Simulation summary

CrIrNi$_{2}$ (P4$_{2}$/mmc, #131) | r²SCAN | average volume per atom: 12 Å³/atom
Ag$_{5}$Al$_{4}$ (I4/mmm, #139) | GGA-PBEsol | average volume per atom: 16 Å³/atom
ordered Ba$_{0.5}$Sr$_{0.5}$ (P$\bar{6}$m2, #187) | r²SCAN | average volume per atom: 62 Å³/atom
CaPu2F11 (Ibam) | r2SCAN+U | average volume per atom: 17 Å³/atom
LaO$_{8}$Pu$_{2}$U (Pmmm, #47) | r²SCAN | average volume per atom: 14 Å³/atom
Ni$_{3}$P$_{2}$Y (Pmmn, #59) | r²SCAN | average volume per atom: 13 Å³/atom
Cl$_{3}$Cs (Pnma, #62) | r2SCAN+rVV10 | average volume per atom: 33 Å³/atom
Cr$_{2}$MnNa$_{3}$S$_{6}$ (C2/m, #12) | r²SCAN | average volume per atom: 18 Å³/atom
InMg$_{2}$Pd (P4/mmm, #123) | GGA-PBEsol | average volume per atom: 18 Å³/atom
AuO$_{2}$Pd (P6$_{3}$/mmc, #194) | SevenNet-l3i5 (machine-learned potential) | average volume per atom: 15 Å³/atom
AlN (Fm-3m), -1.2% biaxial strain in the (001) plane | MEAM (force field) | average volume per atom: 8 Å³/atom; vs measured: unstrained AlN (P63mc): volume = 10.43 Å³/atom (diffraction)
Ba$_{2}$S$_{6}$SmU (P2$_{1}$/c, #14) | r2SCAN+rVV10 | average volume per atom: 28 Å³/atom
Al$_{4}$Ni$_{2}$PtRu (R$\bar{3}$m, #166) | r²SCAN | average volume per atom: 13 Å³/atom
Ca$_{4}$GeHfO$_{8}$ (P2$_{1}$/m, #11) | r²SCAN | average volume per atom: 13 Å³/atom
Ge$_{4}$NiPt (P2/m, #10), superlattice, 1/1 stacking | HISS | average volume per atom: 16 Å³/atom
Al$_{31}$GaGe$_{16}$Te$_{16}$ (P2, #3) | HSEsol | average volume per atom: 26 Å³/atom